Al1 S1 [P6_3/mmc, No. 194] / HSE06+D3 / calculated band gap: 2.47 eV
O8 Sr2 Ti3 [C2/m, No. 12], Cr_Ti center, 4h site at (0, 0.27, 0.5), under the most favorable growth conditions for the defect / r²SCAN with HSE06 band edges / formation energy with Fermi level in mid gap: 0.49 eV
AcZnPuO6 [P312] / r2SCAN / net magnetic moment: 0.11 μB per atom
Ga2 Ru4 Sc1 Zn1 [P4/mmm, No. 123] / r2SCAN / unscreened plasma energy of free electrons: 5.07 eV / least unscreened plasma energy over polarisations: 4.69 eV / lowest plasmon: 19.03 eV / plasmonic quality −ε1/ε2 at 633 nm: 0.05 / sunlight absorbed by an opaque piece: 41 % / daylight through a 10 nm film: 37 %
Nb1 Pd1 [P4/mmm, No. 123] / MACE-MPA-0 (machine-learned potential) / formation energy: -0.31 eV per atom
Ba1 Na1 O6 Ta1 Ti1 [R3m, No. 160] / DD-r²SCANH with spin-orbit coupling / excess of the least direct gap over the band gap by DD-r2SCANH: 0.00 eV
Ra2AmOsO6 [Fm-3m] / HSE06 / calculated band gap: 1.26 eV
Na2InGaS4 [I-4] / AK13 / mean electronic relative permittivity: 3.603 / long-wavelength refractive index (mean over directions): 1.898 / birefringence (extraordinary less ordinary index): 0.003
Cu1 Ta5 [C2/m, No. 12] / r2SCAN / calculated band gap with spin-orbit coupling: 0.00 eV
SiO2 [Ama2], at 16 GPa / mBJ / hole mass (harmonic mean over directions): 4.059 m_e
KRbAsOF5 [Imm2] / PBEsol / formation energy: -2.37 eV per atom
C6H8N10O10 [P-1] / r²SCAN+rVV10 / mean Bader basin volume (C): 6.7 Å³ / mean Bader basin volume (H): 2.5 Å³ / mean Bader basin volume (O): 15.0 Å³ / mean Bader basin volume (N): 11.6 Å³
Bi3 Cs3 S1 Se3 Te2 [Cm, No. 8] / PBEsol (remark: without LO-TO splitting) / highest zone-center phonon frequency: 191 cm⁻¹
F2 H4 P2 Sn1 [C2/m, No. 12] / HSE06+D3(BJ) / volume: 14.1 Å³ per atom
Pt1 Sb1 Si1 [Pbca, No. 61] / r²SCAN+rVV10 / volume: 19.3 Å³ per atom [expt.: volume = 18.99 Å³/atom (diffraction)]
C5 Ti4 W1 [P-6m2, No. 187] / PBEsol / lowest optical phonon at the zone centre (negative if imaginary): -28.95 cm⁻¹